First-principles data

Q: What does r2SCAN+rVV10 shifted to the HSE06 gap give for NpP2S6 (P42/m, tetragonal)?
A: The RI (long-wavelength limit) is 2.41, the ε_∞ is 5.82, the 589 nm refractive index is 2.71, the long-wavelength birefringence is 0.230, the birefringence (λ = 589 nm) is 0.348 and the E_onset (direct absorption, α = 1/μm) is 1.97 eV.

Q: What does HSE06 hybrid DFT give for the random-alloy phase of ScVxP1−xO4 (x = 0.5) (I41/amd, tetragonal)?
A: The computed E_g^SOC is 4.54 eV and the computed bandgap bowing coefficient b is 4.15 eV.
Experimentally, undoped ScV0.5P0.5O4 (alloy, I41/amd) has a band gap of 3.46 eV (295 K, diffuse reflectance).

Q: What does HSE06 hybrid DFT give for the (01-11) facet of Hf2(CN2)N2 (P-3m1, trigonal) (N termination above N and Hf2C, from the bulk band edges)?
A: The surface EA is 2.7 eV.

Q: What does r2SCAN meta-GGA give for Pd5Cu2Au4 (C2/m, monoclinic)?
A: The free-carrier plasma frequency is 4.44 eV, the rms Fermi velocity ⟨v_F²⟩^(1/2) is 4.87 ×10⁵ m/s, the electrical resistivity times electron MFP is 14.6 ×10⁻¹⁶ Ω m², the smallest intraband plasma frequency is 4.14 eV, the maximum Drude plasma frequency is 4.92 eV and the product of bulk resistivity and mean free path (ρ_0λ) along the optimal axis is 12.0 ×10⁻¹⁶ Ω m².

Task: estimate the r2SCAN+rVV10 result for Ba3CeMnS6 (R-3c, rhombohedral).
Answer: Ce magnetic moment 0.33 Bohr magnetons and Mn magnetic moment 4.22 Bohr magnetons

Task: estimate the r2SCAN meta-GGA result for elpasolite Cs2NaYF6 (Fm-3m).
Answer: average Bader volume per Cs atom 32.7 Å³, average Bader volume per Na atom 8.3 Å³, average Bader volume per Y atom 12.0 Å³ and average Bader volume per F atom 16.3 Å³

Task: estimate the PET-OMat-S (machine-learned potential) result for RbCdSbBr2Cl4 (C2, monoclinic).
Answer: V/N 36 Å³/atom

Task: estimate the r2SCAN+U result for the (001) facet of trirutile CoTa2O6 (a half-occupied layer of CoO2 termination above TaO2).
Answer: magnetization integrated within the sphere around each topmost Co atom 2.41 Bohr magnetons

Task: estimate the r2SCAN+rVV10 result for C14H9O10S2Yb (P-1, triclinic).
Answer: E_form -0.7 eV atom⁻¹

Task: estimate the DFT (PBEsol) result for BaPtSn2 (R-3m, rhombohedral).
Answer: bulk resistivity at room temperature 23 μΩ-cm

Q: What does DFT (PBEsol) give for Sc6AsN5 (P31m, trigonal)?
A: The static dielectric constant κ is 16.

Q: What does r2SCAN meta-GGA give for Ag2BeGeSe4 (I-4, tetragonal) (300 K)?
A: The cubic anharmonicity of the forces at classical thermal amplitudes as a percentage of the harmonic term is 21, the percentage contribution of four-phonon processes to the scattering of heat-carrying phonons is 31 and the coherences' conductivity κ_C as a percentage of total lattice thermal conductivity is 16.

Task: estimate the r2SCAN+U result for 2H-AgFeO2 (P63/mmc, hexagonal) (300 K).
Answer: phonon frequency at which cumulative κ_lat reaches 50% of the total 88 1/cm and phonon frequency at which cumulative κ_lat reaches 90% of the total 227 1/cm

Task: estimate the r2SCAN meta-GGA result for Ca4AlGe3 (Pmm2, orthorhombic).
Answer: K_0 48 GPa

Task: estimate the DFT (PBEsol) result for VW3N4 (Amm2, orthorhombic).
Answer: lowest ω_opt(Γ) (< 0 if imaginary) 140.9 1/cm, electron-phonon coupling strength λ 0.752 and 300 K electron mean free path 4.122 nm

Q: What does r2SCAN with HSE06 band edges give for the point defect Cl_S in RbBS3 (P21/c, monoclinic) (site 4e, (x, y, z) = (0.06, 0.7, 0.87), μ limit with the lowest defect E_form) (remark: further charges may be stable)?
A: The defect formation energy at the valence band maximum (q = +1) is 0.36 eV, the defect formation energy at the valence band maximum (q = 0) is 1.91 eV and the defect formation energy at the valence band maximum (q = -1) is 3.36 eV.

Task: estimate the r2SCAN meta-GGA result for LaNiPt (P-6m2).
Answer: E_form -0.8 eV atom⁻¹

Task: estimate the r2SCAN+rVV10 shifted to the HSE06 gap result for ZrS2 (I4/m, tetragonal).
Answer: computed energy difference ΔE (absorption onset minus band gap) 0.12 eV, E_onset (direct absorption, α = 10/μm) 2.52 eV, α at 589 nm (direct transitions only) 1.2 per μm and ideal solar cell efficiency for a 0.5 μm thick absorber with direct absorption only 19.2 %

Q: What does HSE06 hybrid DFT give for the point defect Si_N in chalcopyrite BeSiN2 (I-42d, tetragonal)?
A: The charge-state transition level (0/-) referenced to the VBM is 3.63 eV and the charge-state transition level (0/-) under the CBM is 1.23 eV.

Task: estimate the r2SCAN+U result for Fe3CrV4O16 (C2, monoclinic).
Answer: elastic modulus c44 41.3 GPa, elastic modulus c55 42.4 GPa, elastic modulus c66 83.7 GPa, elastic modulus c15 -12.2 GPa, elastic modulus c25 -9.7 GPa and elastic modulus c35 -13.8 GPa

Q: What does r2SCAN+rVV10 with dielectric-dependent hybrid r2SCAN band edges give for Fd-3m Si(110) on I-42d CuAlSe2(110) (remark: not checked against measurements)?
A: The VBM of Si relative to CuAlSe2 is 0.73 eV and the CBM of Si relative to CuAlSe2 is -0.72 eV.

Task: estimate the r2SCAN meta-GGA result for La4Rh2Au (I-42d, tetragonal).
Answer: perceptual lightness L* 76, a* (CIELAB colour) 4, CIELAB b* 0.00 and C*_ab 4

Q: What does r2SCAN+rVV10 give for BaSrMgSbAs (Cmc21, orthorhombic)?
A: The Bader partial charge averaged over Ba sites is 1.25 e, the Bader partial charge averaged over Sr sites is 1.43 e, the Bader partial charge averaged over Mg sites is 1.52 e, the Bader partial charge averaged over Sb sites is -2.13 e and the Bader partial charge averaged over As sites is -2.06 e.

Q: What does r2SCAN meta-GGA give for Na4MnN3 (C2/c, monoclinic)?
A: The energy above the convex hull is 0.0 meV per atom, the crystal binding energy relative to isolated atoms is 3.03 eV atom⁻¹ and the density is 2.62 g/cm^3.

Q: What does rev-vdW-DF2 give for HfSeH2 (R-3m, rhombohedral) (ε_biax = -3% in the (0001) plane, all other strains zero)?
A: The computed band gap E_g is 0.3 eV.

Q: What does r2SCAN+rVV10 give for C2H5N4Cl (P21, monoclinic)?
A: The m_e* is 4.30 m_0.

Q: What does r2SCAN with HSE06 band edges give for the point defect V_O in Ag2TeO3 (P21/c, monoclinic) (4e (0.14, 0.61, 0.63), μ_i from equilibrium with the host's decomposition phases) (remark: further charges may be stable; From another starting structure this defect rearranged the whole cell, so a lower form exists, its energies are upper limits, and its levels may be wrong)?
A: The E_form (E_F at midgap) is 1.73 eV.

Q: What does r2SCAN with spin–orbit coupling give for electrons in Ba(NH3)(BH4)2 (Pnma)?
A: The peak τ-scaled power factor σS²/τ at 300 K is 14 ×10¹⁰ W/(m K² s) and the peak τ-scaled power factor σS²/τ at 900 K is 18 ×10¹⁰ W/(m K² s).

Q: What does HSE06 with spin–orbit coupling give for RhAsO4 (I41md, tetragonal)?
A: The intrinsic conductivity normalised by the relaxation time τ at 900 K is 0.0012 ×10¹⁸ per Ω m s.

Task: estimate the r2SCAN+U shifted to the HSE06 gap result for CsMnCr2O8 (P-1, triclinic).
Answer: RI (long-wavelength limit) 2.04, ε_∞ 4.18, 589 nm refractive index 2.15, long-wavelength birefringence 0.049, birefringence (λ = 589 nm) 0.072 and Abbe no. 12

Task: estimate the HSE06 hybrid DFT result for TlBi(CO3)2 (C2/c).
Answer: computed E_g^dir 5.06 eV, computed E_g^SOC 4.20 eV and computed SOC-corrected minimum direct gap 4.20 eV

Q: What does r2SCAN meta-GGA give for CoIn3 (P42/mnm, tetragonal)?
A: The elastic modulus c11 is 152 GPa, the elastic modulus c12 is 52.9 GPa, the elastic modulus c13 is 57.1 GPa, the elastic modulus c33 is 116 GPa, the elastic modulus c44 is 54.3 GPa and the elastic modulus c66 is 50.4 GPa.